Calculated properties

When SrPdRhGe2 (space group I-4m2, #119) is calculated with LAK, the formation energy is -0.68 eV/atom. We ran r2SCAN on MnCoAs (space group Pnma, #62) and found that its formation energy is -0.29 eV/atom. When Tl3BiCl6 (space group P42/m, #84) is calculated with r²SCAN+rVV10, the formation energy is -1.25 eV/atom. When NaPbN (space group P-1, #2) is calculated with r2SCAN, the formation energy is -0.09 eV/atom. We ran HSE06 on InP2N4 (space group P-62m, #189) and found that its formation energy is -0.43 eV/atom. When C14H12BrN5O2 (space group P-1, #2) is calculated with r²SCAN+rVV10, the formation energy is -0.15 eV/atom. We ran r2SCAN on KTbSe4 (space group P4/nbm, #125) and found that its formation energy is -1.36 eV/atom. We ran r²SCAN+rVV10 on NaAu (space group P63/mmc, #194) and found that its formation energy is -0.22 eV/atom. We ran TM on BaGa2GeO6 (space group R-3, #148) (R-3 order with 33% unlike pairs) (remark: doubtful: it includes the strain energy of another functional's geometry) and found that its formation energy is -2.09 eV/atom. When Cu3BiS4 (space group I-42m, #121) is calculated with LDA (remark: doubtful: it includes the strain energy of another functional's geometry), the formation energy is -0.31 eV/atom. When As4Se3Te3 (space group Cm, #8) is calculated with rVV10, the formation energy is -0.06 eV/atom. We ran r2SCAN on hexagonal Nb5Si3 and found that its formation energy is -0.63 eV/atom. Experiment gives Nb5Si3 (I4/mcm) a formation enthalpy of -516 kJ/mol (at 298 K). We ran r2SCAN on RhIn3 (space group Cmcm, #63) and found that its formation energy is -0.35 eV/atom. When Ba2YPaO6 (space group Fm-3m, #225) is calculated with r2SCAN, the formation energy is -3.61 eV/atom. When paramelaconite (Cu4O3) is calculated with HSE06, the formation energy is -0.62 eV/atom. When HfVFeNi (space group P4mm, #99) is calculated with PET-OMat-S (machine-learned potential), the formation energy is -0.20 eV/atom. We ran r2SCAN on tetragonal Pt3Al (space group P4/mbm, #127) and found that its formation energy is -0.74 eV/atom. As measured, Pt3Al (P4/mbm) has a formation enthalpy of -280 kJ/mol (quoted from the de Boer 1988 and Pretorius 1991 compilations). When BaCaAl4Se4Te4 (space group C222, #21) is calculated with SCAN, the formation energy is -1.17 eV/atom. We ran HSE06 on NbTi2SnS8 (space group P3m1, #156) (remark: doubtful: it includes the strain energy of another functional's geometry) and found that its formation energy is -1.06 eV/atom. When ScVFe (space group Imma, #74) is calculated with r2SCAN, the formation energy is -0.05 eV/atom. We ran r2SCAN on YPd3In2 (space group Pnma, #62) and found that its formation energy is -0.79 eV/atom. When perovskite TbScO3 is calculated with optB86b-vdW, the formation energy is -3.77 eV/atom. When Mo2Re2S5Te3 (space group P3m1, #156) is calculated with r²SCAN+D3(BJ), the formation energy is -0.44 eV/atom. When LaTaN2O (space group Pmc21, #26) is calculated with r2SCAN, the formation energy is -2.24 eV/atom. We ran r2SCAN on In2UO6 (space group P321, #150) and found that its formation energy is -2.42 eV/atom. We ran HSE06 on Ti4PN2S (space group P-6m2, #187) and found that its formation energy is -1.61 eV/atom. We ran r2SCAN on Ca3Rh2Ag (space group P4/mmm, #123) and found that its formation energy is -0.31 eV/atom. When AlYZn2 (space group Fm-3m, #225) is calculated with WC, the formation energy is -0.32 eV/atom. When CaZn2Ge2 (space group P4/nmm, #129) is calculated with r2SCAN, the formation energy is -0.38 eV/atom. When YScAl (space group P63/mmc, #194) is calculated with r2SCAN, the formation energy is -0.34 eV/atom. We ran r2SCAN on Sc2CoGa (space group Fm-3m) and found that its formation energy is -0.51 eV/atom. We ran vdW-DF3-opt2 on Ba3InS4Cl (space group I4/mcm) and found that its formation energy is -1.94 eV/atom.